Calculated properties

Formula	Space group	System	Method	Remark	Result	measured
La2Cu2O5	P4/mmm	-	DFT-r2SCAN	-	net magnetic moment μ 0.00 μB/atom	-
WS2:As ([As] = 10^19.5 cm⁻³, growth temperature 1100 °C, anion share 0.85)	-	-	our DFT code (r2SCAN)	-	common logarithm of the number of holes per cubic centimeter 18.99; supersaturation Δμ 0.949 eV	-
titanium(IV) oxide(B)	C2/m	-	DFT-r2SCAN	without LO-TO splitting	top zone-centre optical mode 850 cm^-1	TiO2 (C2/m): highest zone-centre phonon 857 cm⁻¹ (nanostructure, Raman spectroscopy)
V3TeBr7	P3m1	-	r2SCAN+rVV10	-	net magnetic moment μ 0.55 μB/atom	-
BaMgGeH	P4/nmm	-	r2SCAN+rVV10	-	width of the spectral range with hyperbolic behavior 0.00 eV; metric chroma (C*) 8; CIELAB lightness 61; a* (redness/greenness) -3; b* -8; minimum principal-axis plasma energy ħω_p,min 1.76 eV	-
CaMg4GeSb2	R-3m	-	DFT-HSE06	-	calculated band-gap energy 0.95 eV	-
anhydrous lithium hydroxide (LiOH)	P4/nmm	two-dimensional (2D) nanosheet, layer count 1	PBE+D3(BJ)	-	cleavage energy 0.43 J/m²	-
K2Mn2V9O17	P1	-	r2SCANh	-	heat of formation -2.64 eV/atom	-
NbMo2Al	Fm-3m	-	DFT-r2SCAN	-	heat of formation -0.05 eV/atom	-
indium(II) selenide (InSe)	-	two-dimensional (2D) nanosheet, 2L, θ = 0°, Se-over-hollow registry	PBE+D3(BJ)	-	bilayer E_bind per unit area 0.295 J/m²	-
ZrTiN2I2	Pmm2	two-dimensional (2D) nanosheet, 2L	MACE-MPA-0+D3(BJ) (machine-learned potential)	-	cleavage energy 0.31 J/m²	-
CaPt(CN)2	Imma	-	DFT-r2SCAN	-	calculated band-gap energy 0.00 eV	-
K4Ni3FeO8	P2	-	r2SCAN+U	the magnetic order is undecided	net magnetic moment μ 0.12 μB/atom	-
YPaAl2C3	P21/m	-	DFT-r2SCAN	-	theoretical density 6.73 g/cm³; decomposition energy (negative if stable) 32 meV/atom; crystal binding energy relative to isolated atoms 6.25 eV/atom; Fermi-level density of states 0.04 per eV per atom	-
NbRuPtAl	P4mm	-	PET-MAD-S 1.6 (machine-learned potential)	-	elastic stiffness constant C44 92.28 GPa; Poisson's ratio νH in the Hill approximation 0.352; speed of sound (longitudinal, polycrystalline) 4.998 km/s; vt (polycrystal) 2.386 km/s; Debye temperature from elastic constants 323.8 K	-
CaPdSb	Pnma	-	DFT-r2SCAN	-	heat of formation -1.01 eV/atom	-
Ca2FeO3Cl	P4/nmm	-	DFT-r2SCAN	-	heat of formation -2.61 eV/atom	-
CeRu2P2	I4/mmm	-	DFT-r2SCAN	-	V/N 16.1 A^3/atom	-
AcCoO3	Imma	-	DFT-HSE06	-	heat of formation -2.44 eV/atom	-
Hf2TaC2N	P-3m1	-	DFT-r2SCAN	-	ρ0λ within the basal plane 10.97 10⁻¹⁶ Ω m²; ρλ along the c-axis 23.15 10⁻¹⁶ Ω m²; Poisson's ratio νH in the Hill approximation 0.212; speed of sound (longitudinal, polycrystalline) 6.370 km/s; vt (polycrystal) 3.851 km/s; Debye temperature from elastic constants 557.9 K	-
CoMnAs2	Pmn21	at 12 GPa	DFT-PBE	-	longest Co bond length in the first coordination shell 2.832 Å; volume change -7.120 %	-
CeBr2Cl2	P2/c	-	r2SCAN+rVV10	-	heat of formation -1.96 eV/atom	-
LiLuTl2	P4/mmm	-	DFT-r2SCAN	-	heat of formation -0.30 eV/atom	-
Ti6PtCd	Pm-3	-	DFT-r2SCAN	-	calculated band-gap energy 0.00 eV	-
trilithium bismuthide (Li3Bi)	Fm-3m	fixed Li3Zn cell	DFT-PBE	-	lowest q = 0 optical phonon frequency ν_opt (minus sign if imaginary) 211.1 cm^-1	-
NbSe2Cl2	P-1	-	r2SCAN+rVV10	-	heat of formation -1.17 eV/atom	-
silicon containing 10^19.1 boron atoms per cm³, grown in a 10^−2.5 bar hydrogen atmosphere at 1060 °C and then heat-treated at 400 °C	-	-	VASP (PBEsol with hybrid band edges)	-	common logarithm of the number of holes per cubic centimeter 19.10; common logarithm of the compensating charge per cubic centimetre 12.01; decimal logarithm of the solubility in atoms per cubic centimetre 19.71; supersaturation Δμ -0.274 eV	-
tin(IV) oxide (SnO2)	P3_221	(0001) surface, thickness t = 10.4 Å	HSE06@PBE	-	calculated smallest direct gap 3.454 eV	bulk SnO2 (rutile, P42/mnm): band gap 3.5 eV
KRuIrSb2	P4/nmm	-	DFT-r2SCAN	-	V/N 25.5 A^3/atom	-
cubic zirconium(IV) carbide	-	-	DFT-PBEsol	-	DOS near EF (about ±0.2 eV) 0.153 states/eV per atom; mean Fermi speed 5.633 10⁵ m/s; Drude plasma energy ħω_p averaged over directions 3.211 eV; orientation-averaged ρλ product 30.50 10⁻¹⁶ Ω m²	-
fcc copper	-	+3% uniaxial deformation along [111], cell otherwise fixed	DFT-PBEsol	-	average nearest-neighbor distance ⟨dNN⟩ 2.519 Å; minimum distance from Cu to its nearest neighbors 2.519 Å; longest Cu bond length in the first coordination shell 2.570 Å	-
ZrNb2C3	P-3m1	-	DFT-PBEsol	-	ρab (phonon-limited, 300 K) 22.73 μΩ cm; phonon contribution to the c-axis resistivity at 300 K 22.13 μΩ cm; electron-phonon coupling constant λ 0.617; electron mean free path (EMFP) at 300 K 5.138 nm	-